First-principles data

In2CrTeO8 (No. 65)
functional: r2SCAN
remark: without LO-TO splitting
highest optical phonon frequency at Γ: 777 1/cm

CdCl2 (No. 166)
functional: rev-vdW-DF2
remark: without LO-TO splitting
highest optical phonon frequency at Γ: 222 1/cm

SrAl2Si2O8 (No. 15)
functional: r2SCAN
remark: without LO-TO splitting
highest optical phonon frequency at Γ: 1102 1/cm

ordered SrCd2Al0.5In0.5Si (No. 5), lattice parameters set to Sr2Zn4AlInSi2 values
functional: PET-MAD-S 1.6 (machine-learned potential)
remark: without LO-TO splitting
highest optical phonon frequency at Γ: 422 1/cm

Ni2CuIn5 (Imm2)
functional: PBEsol
remark: without LO-TO splitting
highest optical phonon frequency at Γ: 239 1/cm

Hg2Zn3Se4Te (R3m), at 4 GPa
functional: BEEF-vdW
remark: without LO-TO splitting
highest optical phonon frequency at Γ: 234 1/cm

LuScSe2BrCl (No. 25)
functional: LDA
remark: without LO-TO splitting
highest optical phonon frequency at Γ: 299 1/cm

WC-type ZrS (P-6m2)
functional: HISS
remark: without LO-TO splitting
highest optical phonon frequency at Γ: 341 1/cm

In2GaAs3 (No. 119)
functional: r2SCAN+rVV10
remark: without LO-TO splitting
highest optical phonon frequency at Γ: 248 1/cm

Ti2NiF9 (P-3m1)
functional: CHGNet 0.3.0 (machine-learned potential)
remark: without LO-TO splitting
highest optical phonon frequency at Γ: 636 1/cm

In2CuGa3O6 (No. 12)
functional: PBEsol
remark: without LO-TO splitting
highest optical phonon frequency at Γ: 622 1/cm

C5H8NO3PS (P21/c)
functional: HSE06+D3(BJ)
remark: without LO-TO splitting
highest optical phonon frequency at Γ: 3248 1/cm

TaP (I41md)
functional: HISS
remark: without LO-TO splitting
highest optical phonon frequency at Γ: 427 1/cm
experiment: highest zone-centre phonon = 411 cm⁻¹ (single crystal, Raman at room temperature)

ordered GaTe0.5S0.5 (No. 164), under +6.75% shear between [1-100] and [0001]
functional: HSE06+D3
remark: without LO-TO splitting
highest optical phonon frequency at Γ: 318 1/cm

AlNbO4 (I41md), +0.75% shear strain between [001] and [100]
functional: PBEsol
remark: without LO-TO splitting
highest optical phonon frequency at Γ: 847 1/cm

Hf3PtSe8 (P-3m1), -0.8% biaxial strain in the (0001) plane
functional: rVV10
remark: without LO-TO splitting
highest optical phonon frequency at Γ: 221 1/cm

SrSn2F6 (No. 15)
functional: r2SCAN
remark: has imaginary modes; without LO-TO splitting
highest optical phonon frequency at Γ: 444 1/cm

ZnRh2Pt (No. 139)
functional: MACE-MPA-0 (machine-learned potential)
remark: without LO-TO splitting
highest optical phonon frequency at Γ: 205 1/cm

CoCu2 (No. 12), lattice parameters set to IrCu2 values
functional: PBEsol
remark: without LO-TO splitting
highest optical phonon frequency at Γ: 231 1/cm

TiNb2Sb (P42/mmc)
functional: MACE-MPA-0 (machine-learned potential)
remark: without LO-TO splitting
highest optical phonon frequency at Γ: 308 1/cm

Mg2Zn3Al (R-3m), +0.8% biaxial strain in the (0001) plane
functional: HSE06
remark: without LO-TO splitting
highest optical phonon frequency at Γ: 332 1/cm

Ti3Sn (Pm-3m)
functional: vdW-DF3-opt1
remark: without LO-TO splitting
highest optical phonon frequency at Γ: 243 1/cm

Cs2LiVO4 (No. 36)
functional: r2SCAN
remark: without LO-TO splitting
highest optical phonon frequency at Γ: 873 1/cm

rocksalt ZrN (No. 225), under +2.25% shear between [001] and [110]
functional: HISS
remark: without LO-TO splitting
highest optical phonon frequency at Γ: 526 1/cm